According to r2SCAN+rVV10, rock-salt rubidium hydride (Fm-3m, #225) has an electron effective mass m* of 0.49 mₑ.
According to r2SCAN+rVV10, Bi2SnS4 (R-3m, #166) has an electron occupation of the 6s subshell per bismuth atom of 2.0, an occupied Bi 6s band centre relative to the VBM of -10.38 eV, an electron occupation of the 6p subshell per bismuth atom of 2.2, an electron occupation of the 5s subshell per tin atom of 1.9, an occupied Sn 5s band centre relative to the VBM of -5.32 eV and an electron occupation of the 5p subshell per tin atom of 1.6.
At the r2SCAN+rVV10 level, CrSnSe3 (P2_1/m, #11) shows an elastic stiffness C44 of 8.5 GPa, an elastic stiffness C55 of 13.3 GPa, an elastic stiffness C66 of 37.2 GPa, an elastic stiffness C15 of -0.7 GPa, an elastic stiffness C25 of -0.1 GPa and an elastic stiffness C35 of 0.6 GPa.
According to r²SCAN, Ni2ZnGa2 (P-3m1) has a real part of the dielectric function at 633 nm of -1.7 and an ε″(633 nm) of 10.
According to r2SCAN with spin–orbit coupling, p-type carriers in magnesium hexafluoroarsenate (P-1, #2) (remark: The holes are so heavy that they may hop rather than move in bands, which the calculation assumes) has a peak relaxation-time-normalized power factor at 300 K of 6.1 ×10¹⁰ W/(m K² s), a peak relaxation-time-normalized power factor at 600 K of 5.9 ×10¹⁰ W/(m K² s) and a peak relaxation-time-normalized power factor at 900 K of 5.2 ×10¹⁰ W/(m K² s).
At the r2SCAN shifted to the HSE06 gap level, Na3La9O3(BO3)8 (P-62m, #189) shows a zero-frequency electronic refractive index of 1.83, an electronic contribution to the dielectric constant of 3.36, a real part of the complex refractive index at 589 nm of 1.86, a static electronic birefringence of 0.059, a birefringence (λ = 589 nm) of 0.063 and a constringence of 50.
At the HSE06 level, the (11-20) face of LaPdAuIn (R3m, #160) (4.7 Å slab) shows a DOS near E_F (about ±0.2 eV) of 0.291 states/eV per atom.
According to r2SCAN+rVV10 with dielectric-dependent hybrid r2SCAN band edges, F-43m AlAs(110) on Fd-3m Si(110) has a VBO (AlAs relative to Si) of -0.71 eV.
According to r2SCAN+rVV10, β-white phosphorus has an atomic volume of 26 Å³/atom. Experimentally, it has a volume of 26.47 Å³/atom (158 K, diffraction).
At the r2SCAN+rVV10 level, SiSeS (P2_1/c, #14) (remark: without LO-TO splitting) shows a highest phonon wavenumber at q = 0 (without LO–TO splitting) of 589 cm^-1.
According to r2SCAN+rVV10 with HSE06 band edges, P63/mmc AuSn(0001) on Fm-3m LaN(100) (remark: this method failed a lab check: a barrier's change between two metals on one substrate) has a Schottky barrier Φ_n of -0.32 eV and a Schottky barrier Φ_p of 0.96 eV.
At the r2SCAN+U+rVV10 level, CsLaCo2Br8 (R-3, #148) shows an ab-plane hole mass of 3.9 mₑ.
According to r²SCAN, BaAu4In2 (I4/mmm, #139) has a Fermi-level DOS including spin-orbit effects of 0.32 per eV per atom.
At the r²SCAN level, CdZn4S2Se3 (R3m) (-2.4% biaxial strain in the (0001) plane) shows a hole effective mass (harmonic mean over directions) of 0.341 mₑ, a strain energy of 11.05 meV per atom and an avg. in-plane stress (+ = tension) of -3.244 GPa.
At the r²SCAN level, W3NiIr4 (I4/mmm, #139) shows an enthalpy of formation of -0.2 eV atom⁻¹.
According to r2SCAN+rVV10, SrMo2O5(SeO3)2 (P-1, #2) has a modulus of rigidity of 26.4 GPa, a tensile modulus of 65.5 GPa, a Poisson ratio of 0.24, a mass density of 4.40 g/cm³, a bulk modulus B of 32.5 GPa and a Ranganathan–Ostoja-Starzewski anisotropy index of 2.5.